Measurements on BaNaNdGe3O9 (P212121, Z = 4, diffraction) yield a unit cell volume of 885.9 Å³.
Measurements on Sc3B2Rh5 (P4/mbm, Z = 2, diffraction) yield a unit cell volume of 273.7 Å³.
Measurements on BaZrS3 (Pnma, 20 atoms per cell, single crystal, 296 K, single-crystal X-ray diffraction) yield a unit cell volume of 496.8 Å³.
By experiment, one obtains for RbCa2Nb3O10 (Dion-Jacobson, P4/mmm, 16 atoms per cell) a unit cell volume of 222 Å³.
By experiment, one obtains for NiSe (NiAs type, P63/mmc, Z = 2, composition may deviate from nominal) a unit cell volume of 61.83 Å³.
Measurements on CsBaFe3F12 (C2/c, Z = 8, 130 K, diffraction) yield a unit cell volume of 2133 Å³.
Measurements on Au3SrGe (P4/nmm superstructure of CeMg2Si2 type, P4/nmm, 10 atoms per cell, 298 K) yield a unit cell volume of 216.1 Å³.
Measurements on Ni(BrO4)2(H2O)6 (P-3, 29 atoms per cell, single crystal) yield a unit cell volume of 291.2 Å³.
By experiment, one obtains for HfRh3 (Pm-3m, Z = 1, experimental value quoted from earlier work) a unit cell volume of 59.87 Å³.
Measurements on Hg6P4PbCl6 (P213, Z = 4, 293 K, diffraction) yield a unit cell volume of 1678 Å³.
By experiment, one obtains for CuBi2O4 (kusachiite, P4/ncc, 28 atoms per cell) a unit cell volume of 421.8 Å³.
By experiment, one obtains for Mg2Sn (fluorite type, Fm-3m, 12 atoms per cell) a unit cell volume of 309.3 Å³.
By experiment, one obtains for CeMnSbO (P4/nmm, Z = 2, quoted from Nientiedt et al. 1997) a unit cell volume of 169.3 Å³.
By experiment, one obtains for BNO2F4 (P21/c, 32 atoms per cell, 100 K, diffraction) a unit cell volume of 395.4 Å³.
Measurements on YbHg (Pm-3m, Z = 1, diffraction) yield a unit cell volume of 51.94 Å³.
Measurements on TiC (Fm-3m, Z = 4) yield a unit cell volume of 80.96 Å³.
Measurements on PuS (Fm-3m, Z = 4, diffraction) yield a unit cell volume of 170.1 Å³.
Measurements on UGa3 (AuCu3 type, Pm-3m, Z = 1) yield a unit cell volume of 77.09 Å³.
Measurements on MnO (Fm-3m, 8 atoms per cell, diffraction) yield a unit cell volume of 87.71 Å³.
By experiment, one obtains for YbZn2Sb2 (P-3m1, Z = 1) a unit cell volume of 127.1 Å³.
Measurements on Bi2Pt (Pa-3, 12 atoms per cell, quoted from Wallbaum) yield a unit cell volume of 300.1 Å³.
Measurements on K2CaC2O6 (R-3m, hexagonal axes, 33 atoms per cell, diffraction) yield a unit cell volume of 454.2 Å³.
Measurements on Mo3Ir (Pm-3n, 8 atoms per cell, diffraction) yield a unit cell volume of 122.6 Å³.
By experiment, one obtains for LiClO2 (P42/ncm, Z = 4, 293 K, diffraction) a unit cell volume of 229.6 Å³.
By experiment, one obtains for S (Fddd, 128 atoms per cell, 293 K, diffraction) a unit cell volume of 3347 Å³.
By experiment, one obtains for KSnC2O4F (P21/c, Z = 4, 273 K, diffraction) a unit cell volume of 552.9 Å³.
By experiment, one obtains for K2TaCl6 (cubic K2PtCl6-type, Fm-3m, Z = 4, 300 K, powder XRD) a unit cell volume of 993.6 Å³.
By experiment, one obtains for CuH6C6N4Cl2 (P21, Z = 2, 298 K, diffraction) a unit cell volume of 438.9 Å³.
Measurements on Li3Sb (D0_18, P63/mmc, Z = 2) yield a unit cell volume of 159.8 Å³.
Measurements on Ag2P2H2O7 (Fddd, Z = 16, diffraction) yield a unit cell volume of 2417 Å³.
Measurements on ScCo6Ge6 (HfFe6Ge6 type, P6/mmm, Z = 1) yield a unit cell volume of 172.7 Å³.
By experiment, one obtains for CoSc (CsCl type, Pm-3m, Z = 1) a unit cell volume of 31.11 Å³.